{"formula": "CsSn2Cl5", "sg": "#140", "xc": "r2SCAN+rVV10", "K/μ": 1.59, "longitudinal speed of sound [km s⁻¹]": 2.78, "transverse sound velocity [km s⁻¹]": 1.62, "vm [km s⁻¹]": 1.80, "Debye temperature [K]": 173, "κ_min [W/(m·K)]": 0.35}
{"formula": "Na3OsN3", "sg": "#63", "xc": "r2SCAN + spin-orbit coupling", "VB spin splitting [meV]": 0.00, "linear-in-k valence-band spin-splitting parameter [eV Å]": 0.00, "energy separation of the spin-split conduction bands [meV]": 0.00, "k-linear conduction-band spin-splitting coefficient [eV Å]": 0.00}
{"formula": "C54 titanium disilicide", "xc": "rev-vdW-DF2", "effective isotropic shear modulus μ [GPa]": 113, "isotropic modulus of elasticity E [GPa]": 268, "isotropic Poisson's ratio": 0.187, "elastic tensor component C11 [GPa]": 309, "elastic tensor component C12 [GPa]": 28.0, "elastic tensor component C13 [GPa]": 84.5, "experiment": "shear modulus 116.9 GPa (single crystal, Hill average of Nakamura's measured elastic constants), Young's modulus 260 GPa, Poisson's ratio 0.24"}
{"formula": "AgGeSiP3", "sg": "Cm", "case": "P on Si's site, in the growth that favours it most", "xc": "r2SCAN with HSE06 band edges", "formation energy at the VBM for charge state 0 [eV]": 1.23, "formation energy at the VBM for charge state -1 [eV]": 1.34, "formation energy at the VBM for charge state -2 [eV]": 1.96, "formation energy at the VBM for charge state -3 [eV]": 2.61}